Simulation summary

L12 ZrIr3 [Pm-3m] by a learned potential, at 300 K with vibrations, on a structure that the potential relaxed and DFT didn't => vibrationally corrected equilibrium volume at room temperature (machine learning interatomic potential) 15.32 Å³/atom [expt.: volume 15.29 Å³/atom (diffraction)]